First-principles data

Task: estimate the r2SCAN result for LaSnBi (space group Cmcm).
Answer: magnetic moment per atom 0.00 μB per atom

Q: What does r2SCAN+rVV10 give for La5AuSe8 (space group #82) (remark: has imaginary modes; without LO-TO splitting)?
A: The highest Γ-point phonon frequency is 179 1/cm.

Task: estimate the r2SCAN+rVV10 result for the (110) CsP7 surface (space group #57) (terminated by 2 Cs over P).
Answer: azimuthally averaged tensile surface stress -0.1 N/m

Q: What does r2SCAN give for TaO(PO4) (space group #9)?
A: The G-modulus is 55.7 GPa, the Young's modulus E is 136 GPa, the Poisson's ratio σ is 0.22, the volumetric mass density is 5.45 g/cc, the incompressibility K is 49.1 GPa and the elastic anisotropy index Aᵁ is 4.6.

Q: What does RPBE give for the (211) Y2Ru surface (space group #140) (remark: on (211), C next to Y, H to Ru and Y)?
A: The DFT-RPBE CH4 dissociation barrier starting from the gas-phase molecule is 1.015 eV, the transition-state energy ETS for dissociative adsorption of CH4 with the RPBE functional is 1.01 eV and the final-state energy EFS for CH4 dissociation (adjacent fragments, RPBE) is -0.28 eV.

Task: estimate the r2SCAN result for SrCaAgZn (space group #38).
Answer: optical dielectric constant (real part, 633 nm) -9.4 and imaginary part of the dielectric function at 633 nm 9.0

Q: What does r2SCAN give for CaPd2Sn (space group P4/mmm)?
A: The heat of formation is -0.66 eV atom⁻¹.

Task: estimate the r2SCAN result for MgPd2CuGa2 (space group #164).
Answer: unscreened Drude plasma frequency ħω_p 7.95 eV, minimum Drude plasma frequency over polarization directions 7.70 eV, ħω of the lowest plasmon 13.91 eV, plasmonic quality factor −ε1/ε2 at 633 nm 0.77, solar absorptance of an opaque sample 27 % and visible transmittance T_vis at a film thickness of 10 nm 41 %

Q: What does r2SCAN give for CoSbS (space group P213)?
A: The bulk elastic modulus is 119 GPa.

Task: estimate the r2SCAN result for Au3SnP7 (space group #11) (T/K = 600).
Answer: cubic anharmonic force as a percentage of the harmonic force at classical thermal displacements 24, four-phonon percentage of the total scattering rate of heat-carrying phonons 19 and percentage contribution of tunneling to thermal conductivity 20

Experiment gives unstrained MnPd (P4/mmm) a band gap of 0 eV (metallic, no gap).
Task: estimate the r2SCAN result for B2 MnPd (space group Pm-3m) (+2.4% biaxial strain in the (001) plane, other dimensions held) (remark: not the ground state).
Answer: computed bandgap 0.00 eV

Q: What does r2SCAN+rVV10 give for TlSnBrF2 (space group #11)?
A: The average volume of thallium atoms by Bader partitioning is 28.7 Å3, the average volume of tin atoms by Bader partitioning is 24.3 Å3, the average volume of bromine atoms by Bader partitioning is 37.2 Å3 and the average volume of fluorine atoms by Bader partitioning is 14.7 Å3.

Task: estimate the r2SCAN result for LiAl7 (space group #123).
Answer: energy above the convex hull of competing phases 20 meV atom⁻¹ and Fermi-level density of states 0.36 per eV per atom

Q: What does r2SCAN+rVV10 give for MgSn2Sb2 (space group #36)?
A: The G-modulus is 15 GPa and the Young's modulus E is 39 GPa.

Q: What does r2SCAN give for Sc6Fe2Cd (space group #71)?
A: The site magnetic moment (max.) is 2.29 μ_B, the saturation magnetic polarisation Js is 0.08 T, the absolute spin polarisation at the Fermi level is 19 % and the energy gain of the FM state over the most stable alternative spin configuration is 15 meV per magnetic atom.

Q: What does r2SCAN+rVV10 give for La2SnI8 (space group C2/m)?
A: The zz component of the La electric-field-gradient tensor in its principal axis system is -4.73 ×10²¹ V/m², the electric field gradient asymmetry η at the lanthanum nucleus is 0.62, the absolute value of the nuclear quadrupole coupling constant of lanthanum is 23.6 MHz, the highest pure quadrupole resonance frequency of lanthanum is 4.85 MHz, the zz component of the Sn electric-field-gradient tensor in its principal axis system is 4.73 ×10²¹ V/m² and the electric field gradient asymmetry η at the tin nucleus is 0.14.

Task: estimate the r2SCAN with HSE06 band edges result for magnesium on the gallium site (Mg_Ga) in defect chalcopyrite ZnGa2Se4 (2c position, (x, y, z) = (0, 0.5, 0.25)) (remark: further charges may be stable).
Answer: zero-phonon line for electron capture in charge state 0 2.00 eV, reorganization energy for electron capture by the q = 0 defect 0.55 eV, average vibrational quantum for electron capture by a centre of charge 0 19 meV, lower-bound Huang-Rhys factor for capture of an electron by the defect with charge 0 28.8, classical barrier for nonradiative electron capture in the 0 charge state 0.97 eV and Eem (radiative e⁻ capture, initial charge 0) 1.46 eV

Q: What does r2SCAN give for Zr3NbMg2C2 (space group #187)?
A: The cell volume per atom is 18.3 Å3/atom.

Q: What does r2SCAN+rVV10 give for a Bi(0001) coating on BaO-ended cubic perovskite-structured BaSnO3(001) (remark: this method failed a lab check: a work of adhesion's change between two substrates)?
A: The work of separation (WoS) is 0.40 J/m² and the work of adhesion (lesser of the work of separation and twice the metal surface energy) is 0.40 J/m².

Task: estimate the r2SCAN result for Cu4SnP10 (space group #160) (T/K = 600).
Answer: phonon thermal conductivity (κph) 1.3 W/(m K), κ_lat without phonon-isotope scattering 1.3 W/(m K), lattice thermal conductivity including grain-boundary scattering (100 nm grains) 1.1 W/(m K), lattice component of thermal diffusivity 0.57 mm²/s, heat capacity at constant volume (Cv) 2.19 MJ/(m³ K) and heat-capacity-weighted mean anharmonic linewidth relative to frequency (%) 5.7

Task: estimate the r2SCAN result for stannite Cu2ZnGeS4 (space group #121).
Answer: Fröhlich polaron binding energy Ep (hole) 17 meV and Fröhlich polaron binding energy Ep (electron) 8 meV

Task: estimate the r2SCAN+rVV10 result for a-Si35.1Y2.2O40.7N21.9 (remark: a learned potential made the glass).
Answer: high-frequency relative permittivity (ε∞) 2.92 and total static dielectric constant 6.48

Task: estimate the HSE06 with spin–orbit coupling result for the interface of InxGa1−xSb (x = 0.125) with AlxGa1−xSb (x = 0.4375), coherently strained to (001)-oriented GaSb.
Answer: conduction band offset ΔEc (positive if lower in In0.125Ga0.875Sb) 0.429 eV, valence band offset ΔEv (positive if lower in Al0.4375Ga0.5625Sb) 0.238 eV, computed bandgap of In0.125Ga0.875Sb 0.453 eV and computed bandgap of Al0.4375Ga0.5625Sb 1.120 eV

Task: estimate the r2SCAN+rVV10 result for RbTlCuCl4 (space group P21/m).
Answer: cell volume per atom 28.2 Å3/atom

Task: estimate the r2SCAN result for MgSiAs2 (space group #92).
Answer: cell volume per atom 24.4 Å3/atom

In experiments on BaFe2Se3 (Pnma), the bulk modulus is 33 GPa (powder, synchrotron X-ray diffraction in a diamond anvil cell with helium).
Task: estimate the r2SCAN+rVV10 result for BaFe2Se3 (space group Pm).
Answer: dE_g/dP -89.0 meV/GPa, computed dE_g/d ln V 3.26 eV, computed aV (lowest direct gap) 2.87 eV, relative change in magnetic moment per unit volumetric strain, (dM/M)/(dV/V) 0.20 and incompressibility K 36.6 GPa

Task: estimate the r2SCAN+U result for KUPuBr6 (space group P-31c).
Answer: energy above the convex hull 37 meV atom⁻¹ and volumetric mass density 4.65 g/cc

Q: What does r2SCAN give for the (312) ordered CdTe0.2S0.8 surface (space group #82)?
A: The surface energy σ is 0.41 J/m².

Task: estimate the r2SCAN with spin–orbit coupling result for free holes in CaMg5Se6 (space group #12).
Answer: thermoelectric power at 300 K and a carrier density of 1e+18 cm⁻³ 539 μV/K, thermoelectric power at 300 K and a carrier density of 1e+19 cm⁻³ 343 μV/K, thermoelectric power at 300 K and a carrier density of 1e+20 cm⁻³ 163 μV/K and thermoelectric power at 300 K and a carrier density of 1e+21 cm⁻³ 51 μV/K

Task: estimate the PBEsol result for SrMgZnGa2 (space group #119).
Answer: electronic DOS in a window of about ±0.2 eV centered on the Fermi energy 0.420 states/eV per atom

Q: What does HSE06 give for Cl on S's site in Zn4(P2S6)3 (space group C2/m) (site 8j at 0.08 0.35 0.34) (remark: further charges may be stable)?
A: The (1-/1+) level relative to the valence band maximum is 1.61 eV and the (1-/1+) level's depth below the conduction band minimum is 1.16 eV.

Task: estimate the r2SCAN result for CaBi2O5 (space group #63).
Answer: visible transmittance T_vis at a film thickness of 10 nm 89 %, hyperbolic bandwidth 0.99 eV and mean imaginary part of the interband dielectric function from 800 to 2500 nm 2.6